Computed values

crystal, space group, case, theory, remark, calculated band gap [eV], observed
Li3S2Se2V, "Cmm2, no. 35", -, r2SCAN+rVV10, -, 1.86, -
Li2LaAcSi2, P-3m1, -, HSE06, -, 0.00, -
Cs2TeCl4I2, I4/mmm, -, GW (G0W0@PBEsol), -, 3.17, -
beta-MnSe, -, -, r2SCAN+rVV10, -, 2.12, MnSe (F-43m): band gap = 3.4 eV (film)
Li4O5Te, "P-1, no. 2", -, HSE06, -, 4.90, -
rock-salt GdS, -, -, HSE06, -, 0.00, -
DyFrTe4, "P4/nbm, no. 125", -, r2SCAN+rVV10, 4f levels left out, 0.34, -
NiS5Y7, "Cmcm, no. 63", -, HSE06, -, 0.00, -
HfN4VZr2, "C2, no. 5", spin polarisation off, HSE06, -, 0.00, -
Co2Si, Fm-3m, -2% biaxial strain in the (001) plane, r2SCAN+rVV10, -, 0.00, "unstrained Co2Si (Pnma): band gap = 0 eV (metallic, no gap)"
Br5PSr4, "C2/m, no. 12", -, DD-r2SCANH, -, 3.94, -
Pd8SZn2, "Immm, no. 71", -, r²SCAN, -, 0.00, -